Q: What does r²SCAN+rVV10 with HSE06 band edges give for Cu at an interstitial site in monoclinic PdSeO3 (P2_1/m) (μi fixed by the host's decomposition phases) (remark: further charges may be stable)?
A: The E_form at the VBM (q = +1) is 0.47 eV.

Q: What does r²SCAN give for cubic HfRhPdAl (F-43m) (remark: metallic, and in good metals electrons carry most of the heat)?
A: The ratio of bulk modulus to shear modulus is 4.96, the longitudinal wave speed cL is 4.66 km s⁻¹, the shear-wave speed cs is 1.86 km s⁻¹, the average sound velocity is 2.10 km s⁻¹, the characteristic Debye temperature Θ is 249 K and the amorphous limit of the lattice thermal conductivity is 0.74 W/mK.

Task: estimate the r²SCAN+rVV10 with HSE06 band edges result for orthorhombic SrSn(010)/tetragonal BaTiO3(110) (remark: this method failed a lab check: a barrier's change between two metals on one substrate).
Answer: electron barrier height 0.02 eV and hole barrier height 3.26 eV

Task: estimate the GGA-PBEsol result for monoclinic PtCd3 (C2/m).
Answer: average DOS within approximately ±0.2 eV of the Fermi level 0.352 states/eV per atom and mean Fermi speed 8.841 10⁵ m/s

Task: estimate the r²SCAN result for tetragonal SrPd2P2 (I4/mmm) (remark: without LO-TO splitting).
Answer: highest-frequency Γ mode without LO–TO splitting 386 cm⁻¹

Q: What does r²SCAN give for tetragonal HfZr2Ni4Bi2Sb2 (I-42m)?
A: The rms vibrational amplitude of hafnium in the c direction at 298 K is 0.067 Å, the root-mean-square displacement of hafnium perpendicular to the c axis at 298 K is 0.064 Å, the rms vibrational amplitude of zirconium in the c direction at 298 K is 0.065 Å, the root-mean-square displacement of zirconium perpendicular to the c axis at 298 K is 0.066 Å, the rms vibrational amplitude of nickel in the c direction at 298 K is 0.074 Å and the root-mean-square displacement of nickel perpendicular to the c axis at 298 K is 0.073 Å.

Q: What does r²SCAN + SOC give for mobile electrons in rhombohedral ordered Hg0.5Zn0.5O (R-3m) (remark: The undoped crystal's own electrons and holes change the coefficient by 10 μV/K or more up to 10¹⁸ per cm³ at 900 K, and the second set's often at heavier doping and lower temperature too. Those values hang on the gap, and on giving electrons and holes the same relaxation time. r2SCAN usually makes a gap too narrow. HSE06 gives these bands a gap of 2.28 eV)?
A: The thermopower S with 1e+18 carriers/cm³ at 900 K is -512 μV K⁻¹, the thermopower S with 1e+19 carriers/cm³ at 900 K is -337 μV K⁻¹ and the thermopower S with 1e+20 carriers/cm³ at 900 K is -168 μV K⁻¹.

Q: What does HSE give for a neutral missing In atom (site 2 of 2) in rhombohedral MnIn2GeO6 (R3) (vs. pure elements, 40 atoms/cell) (remark: doubtful: it includes the strain energy of another functional's geometry)?
A: The E_f is 5.0 eV.

Task: estimate the HSE result for SrMg2S3 (P-3m1).
Answer: computed minimum direct band gap 3.98 eV and computed band gap including spin-orbit coupling 3.53 eV

Task: estimate the r²SCAN result for tetragonal PtPdAgGa (P4mm) (keeping the PtPdAgAl lattice).
Answer: room-temperature resistivity 5 micro-ohm cm

Q: What does r²SCAN give for YPdAuSn (F-43m)?
A: The Fermi-level DOS projected onto Y 4d orbitals (per eV per Y atom) is 0.52, the Fermi-level DOS projected onto Pd 4d orbitals (per eV per Pd atom) is 0.18, the Fermi-level DOS projected onto Au 5d orbitals (per eV per Au atom) is 0.085, the Fermi-level DOS projected onto Sn 5s orbitals (per eV per Sn atom) is 0.037 and the Fermi-level DOS projected onto Sn 5p orbitals (per eV per Sn atom) is 0.34.

Q: What does r²SCAN give for rhombohedral YAg3F6 (R-3c) (remark: has imaginary modes)?
A: The electronic contribution to the dielectric constant is 2.85, the refractive index (RI) is 1.69, the n_max − n_min is 0.044, the below-bandgap Fresnel reflectance is 0.066, the αel is 14.7 Å³ per formula unit and the highest polar LO phonon frequency is 465 cm⁻¹.

Task: estimate the r²SCAN + SOC result for p-type conduction in half-Heusler TaRuSb (remark: The undoped crystal's own electrons and holes change the coefficient by 10 μV/K or more up to 10¹⁹ per cm³ at 900 K, and the second set's often at heavier doping and lower temperature too. Those values hang on the gap, and on giving electrons and holes the same relaxation time. HSE06 gives these bands a gap of 1.27 eV).
Answer: peak relaxation-time-normalized power factor at 300 K with S at least 100 μV K⁻¹ in absolute value 22 ×10¹⁰ W/(m K² s)

Task: estimate the r²SCAN result for tetragonal SrNb7O9 (P4/mmm).
Answer: unscreened Drude ħω_p 3.00 eV, smallest principal Drude plasma energy ħω_p 1.66 eV, energy of the lowest-lying plasmon 13.09 eV, absorptance averaged over the solar spectrum in the opaque limit 52 %, visible transmittance T_vis at a film thickness of 10 nm 33 % and hyperbolic window width 0.00 eV

Task: estimate the HSE result for monoclinic Li3Ba2TaN4 (C2/c).
Answer: shortest interatomic distance 1.945 Å

Task: estimate the r²SCAN+rVV10 with HSE06 band edges result for Ti-site Nb in monoclinic RbTi2Br9 (P2/c) (μi fixed by the host's decomposition phases).
Answer: E_form at the VBM (q = +1) -1.15 eV, E_form at the VBM (q = 0) 0.39 eV and E_form at the VBM (q = -1) 2.85 eV

Q: What does r²SCAN give for hexagonal Ti6AlSn (P-6m2)?
A: The modulus of rigidity (G) is 39.2 GPa, the Young's modulus is 106 GPa, the ν is 0.36, the crystallographic density Dx is 5.21 g/cm3, the bulk modulus B is 124 GPa and the universal anisotropic index is 2.0.

Q: What does r²SCAN give for La5Ag (P4/mmm)?
A: The compression modulus is 30 GPa.

Q: What does GGA-PBEsol give for monoclinic ordered LiSn0.5Ge0.5Se1.5S0.5 (Cm) (remark: doubtful: the cell and its end members may not have kept one structure)?
A: The alloy formation enthalpy from the Cm parent compounds Li2SnGeS4 and Li2SnGeSe4 is -1.152 meV atom⁻¹.

Q: What does r²SCAN give for orthorhombic ZrRhPdAu (Pmmm)?
A: The Au 5d orbital occupancy per atom is 9.5 and the occupied Au 5d band centre relative to EF is -5.87 eV.

Task: estimate the r²SCAN result for orthorhombic RhCuB (Fdd2).
Answer: V/N 11 Å^3/atom

In experiments on ZrS2 (C6, P-3m1), the band gap is 1.68 eV (indirect).
Q: What does r²SCAN+D3(BJ)-ATM give for rhombohedral ZrS2 (R-3m)?
A: The computed Eg is 1.1 eV.

Task: estimate the r²SCAN result for a neutral missing Cu atom in hexagonal KCuSe (P6_3/mmc) (Cu-rich conditions).
Answer: E_f -0.3 eV

Q: What does r²SCAN give for monoclinic LiPuAs2 (P2_1/m) (remark: the magnetic order is undecided)?
A: The maximum on-site magnetic moment is 4.82 μB, the μ_0M_s is 0.00 T, the abs((N_↑ − N_↓)/(N_↑ + N_↓)) at EF is 0.00 % and the energy of the lowest non-ferromagnetic order relative to the ferromagnetic state is -4 meV per magnetic atom.

Experiment gives bulk YbPtGe (Pnma) a band gap of 0 eV (a metal, no gap).
Q: What does HSE give for the orthorhombic YbPtGe(001) surface (Pnma) (film thickness 7.4 Å)?
A: The computed Eg is 0.0 eV.

Q: What does HSE give for the tetragonal Fr2RbNbTe4(100) surface (I-42m) (film thickness 18.4 Å) (remark: doubtful: the cells may differ in a second way, such as a distortion that only some of them made, so their differences needn't come from the stated change)?
A: The computed lowest direct band-gap energy E_dir is 1.848 eV.

Task: estimate the r²SCAN result for monoclinic Ti4NbZn (C2/m).
Answer: Bader partial charge averaged over Ti sites 0.60 e, Bader partial charge averaged over Nb sites -1.05 e and Bader partial charge averaged over Zn sites -1.36 e

Task: estimate the r²SCAN+rVV10 result for ZrSiTe (2L).
Answer: normal stiffness 38.8 GPa/nm, interfacial shear stiffness 38.2 GPa/nm and vertical gap between the layers' outermost atomic centres 2.96 Å

Task: estimate the PBEsol+DMFT at 600 K with a fixed double counting result for V3CS2 (R-3m) (double counting: fixed, bands: pbesol, kelvin: 600).
Answer: magnetic-ion contribution to the states at the poorer edge of the DMFT gap (0 if there is no gap or a wide band sets it) 0.00 %

Task: estimate the r²SCAN+U result for monoclinic SrNiF5 (P2_1/c).
Answer: average on-site plus induced spin moment μs per Ni 1 μB

Q: What does SevenNet-0+D3(BJ) (machine-learned potential) give for cubic TlRbHgTe (F-43m)?
A: The compression modulus is 24 GPa.

Task: estimate the r²SCAN result for cubic CaMg (Pm-3m).
Answer: density of states at the Fermi energy 0.78 per eV per atom